DFT results

[r²SCAN] GaV₂O₅ (space group P-1): distance to the convex hull = 11 meV atom⁻¹, atomisation energy per atom = 5.78 eV/atom, density = 5.13 g/cm3
[HSE] C₁₈H₂₈Cl₄N₄O₁₀S₂Zn (space group P-1): theoretical smallest valence-to-conduction band separation at the same k-point = 4.42 eV, theoretical band gap with SOC = 4.42 eV
[r2SCAN+rVV10] AuAsSe₄ (space group P-1): first-neighbor distance r(As–Se) = 2.33 angstrom, first-neighbor distance r(Au–Se) = 2.48 angstrom
[r²SCAN] ZrFe₂Cu (space group R3m): maximum local magnetic moment = 2.54 μB, μ0M = 0.07 T, spin polarization ratio at the Fermi energy (absolute value) = 53 %, energy by which FM order is favored over the best competing order = -28 meV per magnetic atom
[HSE] K4CdZnSn2 (space group Cm): theoretical band gap Eg = 0.45 eV
[r2SCAN+rVV10] IF3 (space group Pnma): stiffness matrix element C11 = 33.4 GPa, stiffness matrix element C12 = 9.4 GPa, stiffness matrix element C13 = 11.4 GPa, stiffness matrix element C22 = 102 GPa, stiffness matrix element C23 = 7.8 GPa, stiffness matrix element C33 = 43.7 GPa
[r2SCAN+rVV10 with HSE06 band edges] R-3m Bi(0001) on Pa-3 SrN2O6(110) (remark: this method failed a lab check: a barrier's change between two metals on one substrate): n-type Schottky barrier = 0.879 eV, p-type Schottky barrier = 4.90 eV
[PBEsol ΔSCF, scaled to measurement] Gd3SiO5N (space group Cmc21): estimated E_abs (Ce³⁺, lowest 4f→5d) = 2.72 eV
[HSE06+SOC] Bi₂SeS₂ (space group Immm): Sc (undoped, 300 K) = -145 μV K⁻¹, Sc (undoped, 600 K) = -200 μV K⁻¹, Sc (undoped, 900 K) = -221 μV K⁻¹
[HSE] Cs₃NbSe₄ (space group Pnma): theoretical smallest valence-to-conduction band separation at the same k-point = 2.95 eV, theoretical band gap with SOC = 2.93 eV
[r²SCAN] Sr₃UN₄ (space group P2/c): distance to the convex hull = 0.0 meV atom⁻¹, atomisation energy per atom = 5.04 eV/atom, density = 6.71 g/cm3, ΔHf (incl. SOC) = -1.314 eV/atom
[GGA-PBEsol] Cd7S2Te5 (space group R3m): bulk modulus B = 45 GPa